Calculated properties

Q: What does r²SCAN give for HfV8Mo2W (space group P3m1) (under 10 GPa pressure)?
A: The a-axis lattice constant is 4.941 Å, the unit-cell parameter c is 7.946 Å, the density is 9.507 g/cm³, the average distance from each atom to its closest neighbor is 2.569 Å, the d_min(V–first shell) is 2.419 Å and the maximum first-shell bond length around vanadium is 2.907 Å.

Q: What does PBE+D3 give for Pb5S2I6 (space group C2/m)?
A: The a-axis lattice constant is 14.309 Å, the b lattice parameter is 4.436 Å, the unit-cell parameter c is 14.609 Å and the beta is 97.93 degrees.
In experiments on it, a = 14.338, b = 4.437, c = 14.552 Å (single crystal, single-crystal X-ray diffraction, on the paper's own axes).

Q: What does r²SCAN give for IrGa2O6 (space group Pnnm)?
A: The a-axis lattice constant is 4.501 Å, the b lattice parameter is 5.165 Å, the unit-cell parameter c is 8.357 Å, the density is 7.311 g/cm³ and the average distance from each atom to its closest neighbor is 1.933 Å.